Experimental results

By experiment, one obtains for Li2CuO2 (Immm, powder, 298 K) a formation enthalpy of -780.6 kJ/mol.

Measurements on V3Si (Pm-3n, powder, 298.15 K) yield a formation enthalpy of -163.3 kJ/mol.

Measurements on Na2CO3 (C2/m, 298 K) yield a formation enthalpy of -1129 kJ/mol.

Measurements on MgAl2O4 (Fd-3m, 298 K) yield a formation enthalpy of -2299 kJ/mol.